{"formula": "BiPoO4", "sg": "Cc", "xc": "r2SCAN", "Bader volume averaged over Bi sites [Å³]": 18.1, "Bader volume averaged over Po sites [Å³]": 15.0, "Bader volume averaged over O sites [Å³]": 14.0}
{"formula": "Nb2SbAu9", "sg": "#164", "xc": "r2SCAN", "remark": "doubtful: a missing or small moment may come from starting with too little spin, or none", "lowest optical phonon frequency at Γ (imaginary shown as negative) [cm⁻¹]": -26.56}
{"formula": "zinc-blende GaAs", "sg": "F-43m", "case": "Sn on As's site", "xc": "r2SCAN with HSE06 band edges", "number of unpaired electrons per defect of charge 0": 1, "number of unpaired electrons per defect of charge -1": 0.00}
{"formula": "ScAgSe2", "sg": "#164", "case": "(10-10) face, Se termination above AgSc", "xc": "r2SCAN", "average surface stress (f_xx + f_yy)/2 (positive in tension) [N/m]": 0.6}
{"formula": "Ca2ZnAl3", "sg": "Cm", "xc": "r2SCAN", "second-order elastic constant C11 [GPa]": 97.7, "second-order elastic constant C12 [GPa]": 27.5, "second-order elastic constant C13 [GPa]": 27.4, "second-order elastic constant C22 [GPa]": 113, "second-order elastic constant C23 [GPa]": 36.9, "second-order elastic constant C33 [GPa]": 95.4}
{"formula": "V6PtGa5", "sg": "Immm", "xc": "r2SCAN", "incompressibility [GPa]": 136}
{"formula": "LuO2H2Br", "sg": "#62", "xc": "r2SCAN+rVV10 shifted to the HSE06 gap", "threshold energy for direct absorption of 1 per micrometer [eV]": 5.76, "calculated blueshift of the absorption onset from the bandgap [eV]": 0.34, "threshold energy for direct absorption of 10 per micrometer [eV]": 6.16, "direct optical absorption coefficient α at λ = 589 nm [per μm]": 0.00, "ideal solar cell efficiency for a 0.5 μm thick absorber with direct absorption only [%]": 0.0}
{"formula": "ErAu on AlN(10-10)", "xc": "r2SCAN with HSE06 band edges", "remark": "this method failed its lab check; 4f levels left out", "Schottky barrier to the conduction band [eV]": 2.41, "Schottky barrier to the valence band [eV]": 3.20}
{"formula": "Pd5InS", "sg": "P4/mmm", "xc": "r2SCAN", "density of states at the Fermi energy [per eV per atom]": 0.45}
{"formula": "SrKP", "sg": "#62", "xc": "r2SCAN+rVV10", "Bader volume averaged over K sites [Å³]": 23.3, "Bader volume averaged over Sr sites [Å³]": 22.1, "Bader volume averaged over P sites [Å³]": 48.7}
{"formula": "NdRbTe4", "sg": "#125", "case": "(001) face", "xc": "HSE06, as a correction to r2SCAN+rVV10", "remark": "4f levels left out", "surface ionization potential from the HSE06 hybrid functional [eV]": 1.66, "electron affinity χ of the lowest-energy surface calculated with HSE06 [eV]": 0.91}
{"formula": "SmAsS", "sg": "#62", "xc": "r2SCAN", "CIELAB lightness L*": 72, "CIELAB a*": 0.00, "CIE 1976 b* coordinate": 9, "C*_ab": 9}
{"formula": "orthorhombic CaZrO3", "sg": "Pnma", "case": "interstitial Zr", "xc": "DD-RSH-CAM", "remark": "further charges may be stable", "charge-state transition level (+4/+2) referenced to the VBM [eV]": 5.36, "charge-state transition level (+4/+2) under the CBM [eV]": 1.67, "charge-state transition level (+2/+1) referenced to the VBM [eV]": 5.51, "charge-state transition level (+2/+1) under the CBM [eV]": 1.51, "charge-state transition level (+1/0) referenced to the VBM [eV]": 6.27, "charge-state transition level (+1/0) under the CBM [eV]": 0.75}
{"formula": "Nd2Tb4O10", "sg": "#10", "xc": "r2SCAN", "enthalpy of formation [eV atom⁻¹]": -3.53}
{"formula": "Fe3Mn", "sg": "#221", "case": "(110) face", "xc": "r2SCAN", "specific surface energy [J m⁻²]": 2.45}
{"formula": "Rb2PuSe3", "sg": "C2/m", "xc": "r2SCAN+rVV10", "volume magnetization μ_0M [T]": 0.24}
{"formula": "CsLaP4O12", "sg": "P21", "xc": "rev-vdW-DF2", "V/N [Å³/atom]": 16.4, "observed": "volume 16.23 Å³/atom (293 K, diffraction)"}
{"formula": "HfFeGa2", "sg": "Cmcm", "xc": "SevenNet-0 (machine-learned potential)", "remark": "without LO-TO splitting", "highest optical phonon frequency at Γ [cm⁻¹]": 239}
{"formula": "Cr4CdCuSe8", "sg": "#216", "xc": "r2SCAN + spin-orbit coupling", "Cu orbital moment for magnetization along the a axis [μB]": 0.008, "Cr orbital moment for magnetization along the a axis [μB]": -0.009}
{"formula": "Pd4Cu4Au3", "sg": "Immm", "xc": "r2SCAN", "4d-projected electron count per Pd site in the occupied bands": 9.5, "DOS-weighted average of E − E_F over occupied Pd 4d states [eV]": -2.42, "3d-projected electron count per Cu site in the occupied bands": 9.8, "DOS-weighted average of E − E_F over occupied Cu 3d states [eV]": -2.25, "5d-projected electron count per Au site in the occupied bands": 9.7, "DOS-weighted average of E − E_F over occupied Au 5d states [eV]": -4.35}
{"formula": "Cr(100)/ML MoS2 junction", "xc": "r2SCAN+rVV10", "remark": "the sheet didn't stay whole", "work of separation without relaxation [J m⁻²]": 3.22, "interfacial spacing [Å]": 1.59, "WF of the contact [eV]": 4.17, "vacuum level shift on adding the 2D layer [eV]": 0.835}
{"formula": "SrMg", "sg": "Pm-3m", "xc": "r2SCAN", "CIELAB lightness L*": 82, "CIELAB a*": -6, "CIE 1976 b* coordinate": 2, "C*_ab": 7}
{"formula": "Zn2CaSb2", "sg": "#164", "case": "(0001) face, Zn termination above Sb", "xc": "r2SCAN+rVV10", "average surface stress (f_xx + f_yy)/2 (positive in tension) [N/m]": -0.1}
{"formula": "Al2AsSb", "sg": "P3m1", "case": "-3.6% biaxial strain in the (10-10) plane, other dimensions held", "xc": "PBEsol", "energy relative to the unstrained structure [meV atom⁻¹]": 33.66, "average in-plane stress (σ_xx + σ_yy)/2 (tensile > 0) [GPa]": -6.104}
{"formula": "Ga4Ca3Ge4", "sg": "#71", "xc": "r2SCAN", "unscreened free-carrier plasma energy ħω_p [eV]": 4.51, "unscreened plasma energy (minimum over polarisation directions) [eV]": 3.56, "lowest plasmon energy ħω_pl [eV]": 13.68, "localised surface plasmon Q factor (−ε_1/ε_2) for 633 nm light": 0.14, "solar absorptance of an opaque sample [%]": 36, "T_lum (film thickness 10 nm) [%]": 17}
{"formula": "MgCu2GeSe4", "sg": "#82", "case": "H_i", "xc": "r2SCAN+rVV10, against HSE06's band edges", "E_C − E_D [eV]": 0.43, "acceptor ionization energy [eV]": 0.87, "energy separation between the deepest defect level and the nearest band edge [eV]": 0.43, "E_f(H_i⁺, E_F = E_VBM) [eV]": 1.03}
{"formula": "UCdPb2O6", "sg": "#14", "xc": "r2SCAN", "second-order elastic constant C46 [GPa]": -0.9}
{"formula": "PdAg6F12", "sg": "#148", "xc": "r2SCAN", "EFG tensor eigenvalue V_zz for Ag [×10²¹ V/m²]": 1.91, "silver electric field gradient (EFG) asymmetry parameter": 0.90}
{"formula": "CsInHfF6", "sg": "P312", "xc": "r2SCAN", "m* of holes parallel to the (001) plane [m_e]": 5.8, "hole effective mass along the c axis [m_e]": 10}
{"formula": "TaBa2O4", "sg": "#139", "xc": "r2SCAN", "room-temperature resistivity [uOhm cm]": 34.0}
{"formula": "SrGeO3(10-1)/Sb2Te3(0001) junction", "xc": "r2SCAN+rVV10", "work of separation (WoS) [J m⁻²]": 0.289, "shortest interfacial contact distance [Å]": 3.01, "interface dipole potential step ΔV [eV]": 0.0579}
{"formula": "Hg2AgBSe4", "sg": "#82", "xc": "r2SCANh", "calculated electronic band gap [eV]": 0.58}